PBEsol+DMFT predicts that a (1 0 0) slab of scandium iron silicide ScFeSi in P4/nmm (9.7 Å film) has a Sommerfeld coefficient γ of 14.967 mJ/(mol K²).
PBEsol+DMFT gives TiCo2Ga in Fm-3m a Sommerfeld coefficient γ of 20.168 mJ/(mol K²).
PBEsol+DMFT predicts that intermetallic Ni$_3$Pt$_2$Ag in Cm (on the lattice of Ru3Pt2Ag) has a Sommerfeld coefficient γ of 84.06 mJ/(mol K²).
PBEsol+DMFT gives a slab model of the (001) surface of intermetallic Pd$_2$Ni (about 12 Å thick ({110} on the underlying cubic axes), with Rh for the outermost Pd) a Sommerfeld coefficient γ of 31.68 mJ/(mol K²).
PBEsol+DMFT gives 1T-niobium(IV) sulfide (NbS2) a Sommerfeld coefficient γ of 5.337 mJ/(mol K²). Experiment gives NbS2 (P63/mmc) a Sommerfeld coefficient of 18.39 mJ/(mol K²) (below 10 K, from the heat capacity, on a polycrystal).
PBEsol+DMFT gives the strontium hafnium titanium oxide Sr$_4$Hf$_3$TiO$_{11}$ in Pm a Sommerfeld coefficient γ of 6.67 mJ/(mol K²).
PBEsol+DMFT gives NiBaPF in P4/nmm (-1.6% biaxial strain in the (001) plane) a Sommerfeld coefficient γ of 3.484 mJ/(mol K²).
PBEsol+DMFT gives intermetallic Nb$_2$Rh$_4$ZnHg in Cmmm a Sommerfeld coefficient γ of 9.032 mJ/(mol K²).